First-principles data

CoPdP in P4/nmm by r²SCAN → shear modulus G 72 GPa, elastic modulus (E) 194 GPa
AgInSTe in I2_12_12_1 by LAK → calculated VBM–CBM gap 0.92 eV
CsLuHg4 in P6/mmm by r²SCAN → net spin moment 0.00 Bohr magnetons per atom
Na2CuAlP2 in Ibam by an optimally tuned hybrid with spin-orbit coupling → calculated VBM–CBM gap 2.14 eV
Heusler Co2MnGa, (110) slab, 8.0 Å film by r²SCAN (remark: doubtful) → work function Φ 4.72 eV
Na4Ti3OsO12 in R3c, no spin by r²SCAN → enthalpy of formation -2.34 eV/atom
Li2PbGeO4 in I-42m by r²SCAN → net spin moment 0.00 Bohr magnetons per atom
Li5Mn3F12 in P1 by r2SCAN+U → enthalpy of formation -2.99 eV/atom
NaCuSe in P6_3/mmc by a learned potential, at 300 K with vibrations, on a structure that the potential relaxed and DFT didn't → V(300 K) from an ML potential including phonons 20.02 Å3/atom [experiment: NaCuSe (P4/nmm): volume 19.11 Å³/atom (diffraction)]
LiYCo4 in F-43m by r²SCAN → atomic volume 14.0 Å3/atom
half-Heusler MgNiSb by PET-OMAD-S (machine-learned potential) → isotropic aggregate V_P 4.927 km/s, transverse acoustic velocity v_T in polycrystalline form 2.762 km/s, Debye temperature from elastic constants 348.5 K
LaPd3Al2 in P6/mmm by r²SCAN → enthalpy of formation -0.90 eV/atom
thortveitite-type copper pyroarsenate by vdW-DF3-opt2 → calculated density 4.68 g/cm³, ΔE vs. competing phases 32 meV/atom [experiment: Cu2As2O7 (monoclinic): density 4.67 g/cm³]
α-tin in Fd-3m, -2.4% uniaxial strain along [110] by GGA-PBEsol → electronic density of states near the Fermi level (within about 0.2 eV) 0.068 states/eV per atom, G_H 22.26 GPa, E_VRH 57.31 GPa, E_strained − E_unstrained 3.434 meV/atom, tension-positive uniaxial stress -1.423 GPa, Poisson's ratio (Hill) 0.287 [experiment: unstrained Sn (I41/amd): Young's modulus 55 GPa (298 K), Poisson's ratio 0.36; unstrained Sn (β (tetragonal), I41/amd): shear modulus 20.6 GPa]
LaCo2Ge2 in I4/mmm by GGA-PBEsol → atomic volume 16.5 Å3/atom
LuRh2B2 in Fddd by r²SCAN → enthalpy of formation -0.71 eV/atom